According to r²SCAN, SnV$_{2}$S$_{5}$Te [P3m1] (biaxially strained by +1.5% in the (0001) plane) has an electronic DOS in a window of about ±0.2 eV centered on the Fermi energy of 0.183 states/eV per atom, a spin polarization ratio near the Fermi energy of 72.69 % and a highest spin moment of any atom of 1.316 Bohr magnetons. According to r²SCAN, CaTcF6 [R-3] (-3% biaxial strain in the (0001) plane) (remark: doubtful: the average over energy may be far from the value at the Fermi level itself, and can even change the other way) has an electronic DOS in a window of about ±0.2 eV centered on the Fermi energy of 1.907 states/eV per atom. According to r²SCAN, the (10-10) surface plane of MgGdAg [P-62m] (6.6 Å slab) (remark: not the ground state; doubtful: the cell's symmetry or starting geometry may have kept it from a lower structure) has an electronic DOS in a window of about ±0.2 eV centered on the Fermi energy of 0.726 states/eV per atom and a spin polarization ratio near the Fermi energy of 15.29 %. According to HSEsol, the (100) surface of NbFeNi2 [I4/mmm] (9.0 Å film) has an electronic DOS in a window of about ±0.2 eV centered on the Fermi energy of 0.354 states/eV per atom, a spin polarization ratio near the Fermi energy of -31.18 % and a highest spin moment of any atom of 3.389 Bohr magnetons. According to MS1, Mn2GaC MAX phase [P63/mmc] has an electronic DOS in a window of about ±0.2 eV centered on the Fermi energy of 0.385 states/eV per atom, a spin polarization ratio near the Fermi energy of -44.34 % and a highest spin moment of any atom of 2.563 Bohr magnetons. In the lab, Mn2GaC (P63/mmc) shows an ordered moment of 1.51 μB (film, 150 nm, for Mn, 300 K, neutron diffraction). At the vdW-DF2 level, L10 NiFe shows an electronic DOS in a window of about ±0.2 eV centered on the Fermi energy of 0.694 states/eV per atom, an average Fermi velocity of 4.539 10⁵ m/s, a spin polarization ratio near the Fermi energy of -57.83 % and a highest spin moment of any atom of 2.795 Bohr magnetons. Experimentally, Fe0.5Ni0.5 (alloy, Fm-3m) has an ordered moment of 2.6 μB (for Fe, neutron diffraction and magnetometry). At the optB88-vdW level, WMo$_{2}$ [P-1] (+3% biaxial (010) strain at constant perpendicular cell length) shows an electronic DOS in a window of about ±0.2 eV centered on the Fermi energy of 0.626 states/eV per atom. According to r2SCAN+SOC, Al$_{5}$N$_{2}$As$_{2}$Sb [R3m] (remark: doubtful) has an electronic DOS in a window of about ±0.2 eV centered on the Fermi energy of 0.062 states/eV per atom. According to HSE12s, Zr$_{2}$CoNiSi$_{2}$ [C2/m] has an electronic DOS in a window of about ±0.2 eV centered on the Fermi energy of 0.364 states/eV per atom. At the SOGGA level, CaNiN [P4$_{2}$/mmc] shows an electronic DOS in a window of about ±0.2 eV centered on the Fermi energy of 0.445 states/eV per atom. At the HLE17 level, Ca3PdAl3Ge2 [P-62m] (remark: doubtful) shows an electronic DOS in a window of about ±0.2 eV centered on the Fermi energy of 0.416 states/eV per atom. At the HSEsol level, ordered GeAs$_{0.25}$P$_{0.75}$ [I4mm] shows an electronic DOS in a window of about ±0.2 eV centered on the Fermi energy of 0.206 states/eV per atom. At the HSE06 level, hcp Hf [P63/mmc] shows an electronic DOS in a window of about ±0.2 eV centered on the Fermi energy of 0.495 states/eV per atom and an average Fermi velocity of 5.488 10⁵ m/s. At the r²SCAN level, Ti$_{6}$PdSe$_{2}$ [P-62m] shows an electronic DOS in a window of about ±0.2 eV centered on the Fermi energy of 0.520 states/eV per atom, a polycrystalline shear modulus in the Voigt-Reuss-Hill approximation of 69.12 GPa, a Young's modulus (Voigt–Reuss–Hill average) of 178.3 GPa, a C$_{11}$ of 237.9 GPa, a C$_{12}$ of 105.0 GPa and a C$_{13}$ of 94.52 GPa. According to optB88-vdW, HfTeSe [C2/m] has an electronic DOS in a window of about ±0.2 eV centered on the Fermi energy of 0.078 states/eV per atom. According to LDA, the (110) surface plane of InSn$_{2}$Sb [I-42d] (9.3 Å slab) has an electronic DOS in a window of about ±0.2 eV centered on the Fermi energy of 0.242 states/eV per atom.